Simulation summary

MgZn6Zr2 in P6/mmm, hexagonal by r2SCAN => small-sphere absorption in water over the 400–700 nm range 15 μm²/μm³, small-sphere absorption in water over the 700–1350 nm range 5.1 μm²/μm³
CoPdSi2 in P21, monoclinic by r2SCAN => formation enthalpy -0.3 eV/atom
CsF5Pu in C2/c, monoclinic by r2SCAN => hole effective density of states (Nv) at 300 K 1.4e+21 cm⁻³, energy separation to the next valence band of the same spin 0.00 eV, energy distance to the opposite-spin VBM 2.55 eV
P63/mmc Tl(10-11)/I4/mcm Co2B(101) stack by r²SCAN+rVV10 => work of separation W_sep 1.95 J/m², minimum atom–atom distance between film and substrate 2.60 Å, work function difference (Tl minus Co2B) -0.78 eV
C18Mn13Y10 in I-43m, cubic by r2SCAN => magnetic moment per atom 0.1 Bohr magnetons per atom
TiV5(201) surface in C2/m, monoclinic by PBEsol => vacuum work function 3.9 eV
Ga2S3SeZn in P1, triclinic, electrons as charge carriers by HSE06 + SOC => maximum power factor per unit relaxation time (PF/τ) for Seebeck magnitudes ≥ 100 μV/K at 300 K 1.9 ×10¹⁰ W/(m K² s), maximum power factor per unit relaxation time (PF/τ) for Seebeck magnitudes ≥ 100 μV/K at 600 K 5.2 ×10¹⁰ W/(m K² s), maximum power factor per unit relaxation time (PF/τ) for Seebeck magnitudes ≥ 100 μV/K at 900 K 13 ×10¹⁰ W/(m K² s)
AgCrTi2 in P4/mmm, tetragonal by r2SCAN => intraband plasma frequency 3.77 eV, root-mean-square Fermi velocity 3.71 ×10⁵ m/s, bulk resistivity × electron mean free path 14.0 ×10⁻¹⁶ Ω m², lowest plasma frequency ω_p 2.99 eV, maximum Drude plasma frequency 4.11 eV, electrical resistivity times electron mean free path (ρ·λ) for transport along the best axis 12.1 ×10⁻¹⁶ Ω m²
MgSiO3 in Pbcn by r2SCAN => calculated E_g^dir 5.54 eV; vs lab value: MgSiO3 (enstatite, Pbca): band gap 8.8 eV (300 K, normal-incidence specular reflectance)
PtV in P4/mmm, tetragonal by PBEsol => density of states within about 0.2 eV of the Fermi energy 0.697 states/eV per atom, average v_F 4.513 10⁵ m/s
Nb4Ta3W4 in C2/m, monoclinic by r2SCAN => spectral width of the hyperbolic regime 0.00 eV, mean imaginary dielectric constant ε₂ due to interband transitions at wavelengths of 800 to 2500 nm 28
Au2Ga6Pd in Immm, orthorhombic by r2SCAN => real part of the dielectric function at 633 nm -8.3, imaginary relative permittivity (2nk) at 633 nm 15
spinel MnO4V2 by vdW-DF-cx => elastic modulus C33 225 GPa, elastic modulus C44 40.4 GPa, elastic modulus C66 40.4 GPa
Ce4O4S3 in Pbam, orthorhombic by r2SCAN => mean atomic volume 18 Å³ per atom; vs lab value: volume 17.91 Å³/atom (diffraction)
Ca2ClO4P in Pbcm, orthorhombic, electrons as charge carriers by r²SCAN + SOC => largest ratio of power factor to scattering time at 300 K 3.0 ×10¹⁰ W/(m K² s), largest ratio of power factor to scattering time at 600 K 8.1 ×10¹⁰ W/(m K² s), largest ratio of power factor to scattering time at 900 K 14 ×10¹⁰ W/(m K² s)
AuBa8Ge2 in C2/m, monoclinic by r2SCAN => electric field gradient (EFG) V_zz at germanium nuclei 3.08 ×10²¹ V/m², EFG asymmetry (Ge) 0.49, unsigned quadrupole coupling constant (QCC) of Ge 14.6 MHz, maximum germanium nuclear quadrupole resonance (NQR) frequency 2.39 MHz
BaO4Sr in Cmmm, orthorhombic by LDA => mean atomic volume 14 Å³ per atom
GaPt6Y in P4/mmm, tetragonal by r2SCAN => intraband plasma frequency 4.30 eV, root-mean-square Fermi velocity 4.00 ×10⁵ m/s, bulk resistivity × electron mean free path 12.2 ×10⁻¹⁶ Ω m², lowest plasma frequency ω_p 4.21 eV, maximum Drude plasma frequency 4.34 eV, electrical resistivity times electron mean free path (ρ·λ) for transport along the best axis 12.0 ×10⁻¹⁶ Ω m²
ScFe6Zn6 in Immm by r2SCAN => magnetic moment per atom 1.0 Bohr magnetons per atom
CaMoB3 in P21/m by r2SCAN => molybdenum 4d occupation number per atom 5.2, band center ε_4d − E_F of occupied Mo states -3.11 eV, boron 2p occupation number per atom 2.6, band center ε_2p − E_F of occupied B states -4.31 eV
Cu2HfPd5 in I4/mmm, tetragonal by r2SCAN (remark: metallic, and in good metals electrons carry most of the heat) => B/G 2.67, speed of sound (longitudinal) 4.79 km s⁻¹, v_t 2.39 km s⁻¹, average sound speed v_avg 2.68 km s⁻¹, Debye temperature θ_D 327 K, theoretical minimum κ_L 0.89 W/m-K
AlBCu2Se4 in I-4, tetragonal, evaluated at temperature T = 300 K by r2SCAN => κ_ph ∥ a 4.9 W/m-K, lattice thermal conductivity along [010] 4.9 W/m-K, c-axis lattice thermal conductivity 5.3 W/m-K
AgMg2Se4Sn in I-42m, tetragonal, 119Sn Mössbauer effect by r²SCAN+rVV10 => δ(Sn) relative to CaSnO3 or SnO2 2.93 mm/s, quadrupolar splitting for Sn 0.23 mm/s, electric field gradient (EFG) V_zz at tin nuclei -2.77 ×10²¹ V/m², EFG asymmetry (Sn) 0.00
F6LiPd in R-3, rhombohedral by r2SCAN => intraband plasma frequency 1.28 eV, root-mean-square Fermi velocity 1.06 ×10⁵ m/s, bulk resistivity × electron mean free path 33.8 ×10⁻¹⁶ Ω m², lowest plasma frequency ω_p 1.19 eV, maximum Drude plasma frequency 1.45 eV, electrical resistivity times electron mean free path (ρ·λ) for transport along the best axis 27.3 ×10⁻¹⁶ Ω m²
Ni5Cu2Zn in I4/mmm by r2SCAN => unscreened plasma energy of the conduction electrons 4.85 eV, lowest bare plasma energy over all polarisations 4.61 eV, first (lowest) plasmon energy 10.96 eV, LSPR quality factor −ε′/ε″ (λ = 633 nm) 0.61, α_s (opaque sample) 30 %, visible light transmittance of a 10 nm film 25 %
Ga3Pt2RuSc3 in P-62m, hexagonal by r2SCAN => mean imaginary dielectric constant ε₂ due to interband transitions at wavelengths of 800 to 2500 nm 34
As2SbSn3 in Fmm2, orthorhombic by r²SCAN+rVV10 => band center ε_5p − E_F of occupied Sb states -3.26 eV, arsenic 4s occupation number per atom 1.7, band center ε_4s − E_F of occupied As states -10.80 eV, arsenic 4p occupation number per atom 3.6, band center ε_4p − E_F of occupied As states -3.12 eV
TiTaFeRu in P4mm by r2SCAN => worst-axis ρ_0λ 12.8 ×10⁻¹⁶ Ω m², degree of transport spin polarisation 23 %
orthorhombic GeNi in Pnma, orthorhombic, under uniaxial strain of -1% in the [001] direction by r2SCAN => maximum first-shell bond length around nickel 2.793 Å, average Poisson strain 0.297 %
AlIr4Mg3(310) surface in Im-3m, cubic by PBEsol => surface energy σ 2.2 J/m²
AuNi4Yb in F-43m, cubic by r2SCAN => mean atoms-in-molecules (AIM) basin volume for Yb 13.1 Å^3, mean atoms-in-molecules (AIM) basin volume for Ni 12.2 Å^3, mean atoms-in-molecules (AIM) basin volume for Au 19.7 Å^3
2H-CSi by PBEsol+D3(BJ) => elastic modulus C44 149.9 GPa, Hill-averaged Poisson ratio 0.176, H_V (empirical estimate) 27.97 GPa, polycrystalline longitudinal sound velocity 12.09 km s⁻¹, polycrystalline shear wave velocity 7.577 km s⁻¹, elastic-constant Debye temperature T_D 1141 K; vs lab value: CSi (3C, F-43m): Debye temperature 1200 K (300 K); CSi (phase not stated): Poisson's ratio 0.17 (ceramic grade CSi-1), hardness 2500 kgf/mm², transverse speed of sound 7.49 km/s; CSi (α, P63mc): longitudinal speed of sound 12.06 km/s (ceramic, 1% voids, 3.177 g/cm3)